Calculated properties

Formula; Space group; System; Method; Remark; Result; expt.
Ca2ScHfAs4; P2/m; -; r2SCAN; -; "elastic constant (C11) 124 GPa; elastic constant (C12) 39.0 GPa; elastic constant (C13) 53.3 GPa; elastic constant (C22) 125 GPa; elastic constant (C23) 53.4 GPa; elastic constant (C33) 114 GPa"; -
BiTl4Cl7; No. 12; -; r2SCAN+rVV10 shifted to the HSE06 gap; -; "calculated onset above band gap 0.34 eV; onset of direct absorption at 10 per μm 2.90 eV; direct absorption at 589 nm 0.00 per μm; efficiency of an ideal solar cell 0.5 μm thick by direct absorption 7.6 %"; -
Ga3Au4PdLa2; No. 115; -; r2SCAN; -; "nearest neighbours (Au–Ga) 2.50 Å; nearest neighbours (Pd–Au) 2.68 Å; nearest neighbours (La–Au) 3.31 Å"; -
ZnInScSe3; No. 63; -; PBEsol; -; elastic Debye temperature 196.6 K; -
LiN3; No. 12; -; r2SCAN, Reuss's bound, as under hydrostatic pressure; -; bulk modulus 35 GPa; bulk modulus 19.1 GPa (equation of state)
Ag4RhSc5; No. 123; lattice fixed to that of Sc5RhZn4; TM; -; density of states within about 0.2 eV of the Fermi level 0.793 states/eV per atom; -
Sn2Be2AsP3; No. 5; -; r2SCAN; -; net moment 0.00 μB/atom; -
Ga2Zn2Mg2Ca; No. 166; -; r2SCAN; -; "interband ε2 (0.5 eV) 15; interband ε2 (0.75 eV) 10; interband ε2 (1 eV) 16; interband ε2 (1.25 eV) 24; interband ε2 (1.5 eV) 33; interband ε2 (2 eV) 26"; -
La3Sb5O12; No. 217; -; r2SCAN; -; "field gradient Vzz (La) -20.7 ×10²¹ V/m²; field gradient's asymmetry (La) 0.00; quadrupole coupling size (La) 103 MHz; highest NQR line (La) 22.1 MHz"; -
amorphous Al2O3; -; H on O's site, mean over sites; HSE06; "this method missed its lab check; a learned potential made the glass"; "vertical level above valence band (charge 0 to +1) 2.84 eV; vertical level below conduction band (charge 0 to +1) 2.63 eV; vertical level above valence band (charge -1 to 0) 2.55 eV; vertical level below conduction band (charge -1 to 0) 2.93 eV"; -
SnMg2Te4; No. 82; -; Meep, on r2SCAN+rVV10 with the gap of HSE06; -; "wire-grid extinction ratio at 248 nm 46.9 dB; wire-grid transmittance at 248 nm 40 %"; -
AlSb; P42/mnm; holes; r2SCAN + spin-orbit coupling; The undoped crystal's own electrons and holes change the coefficient by 10 μV/K or more up to 10¹⁸ per cm³ at 900 K, and the second set's often at heavier doping and lower temperature too. Those values hang on the gap, and on giving electrons and holes the same relaxation time. r2SCAN usually makes a gap too narrow. HSE06 gives these bands a gap of 1.12 eV; "highest power factor over relaxation time (300 K) 4.3 ×10¹⁰ W/(m K² s); highest power factor over relaxation time (600 K) 14 ×10¹⁰ W/(m K² s); highest power factor over relaxation time (900 K) 30 ×10¹⁰ W/(m K² s)"; -